compound  space group  case  method  remark  volume [Å³ per atom]  experimental value
tetragonal Ga3CuAs2Se2  #115  1.5 GPa  r2SCAN meta-GGA  -  21.9  -
trigonal RuMgNaCl6  #163  -  r2SCAN meta-GGA  -  23.1  -
hexagonal zirconium monotelluride  #187  +0.8% (10-10) biaxial strain  mBEEF  -  23.8  unstrained ZrTe (P-6m2): volume 23.63 Å³/atom (diffraction)
monoclinic Ga3CuY3  #12  -  r2SCAN meta-GGA  -  21.7  -
monoclinic C12H14N2O2S4  #14  -  rVV10  -  10.7  volume 11.36 Å³/atom (296 K, diffraction)
C10H9BrN4OS  P-1  -  r²SCAN+rVV10  -  10.9  -
ordered scheelite-type bismuth iron molybdate  -  -  BLYP  -  15.0  -
orthorhombic AlY2N3  #71  -  DFT (PBEsol)  -  12.5  -
triclinic SnGe7Si4  #1  +0.8% (001) biaxial strain  HISS+SOC  -  22.6  -
rhombohedral AlCd3ScO6  #160  -  r2SCAN meta-GGA  -  13.3  -
Y8Sb3PTe4  R-3m  -  r²SCAN+rVV10  -  28.5  -
tetragonal GaNi7Sb2  #139  -  r2SCAN meta-GGA  -  13.7  -
monoclinic Sn4AsIBr4  #8  -  HSE06 hybrid DFT  -  35.9  -
TiV2C  Cmcm  -  r2SCAN meta-GGA  -  11.5  -
tetragonal Fe2WMoTa4  #123  (2,2) superlattice  DFT (PBEsol)  -  15.2  -
monoclinic AsFCl2  #8  -  DFT-LDA  doubtful: it relaxed to a cell whose proportions differ from the given one's by over 8%  22.2  -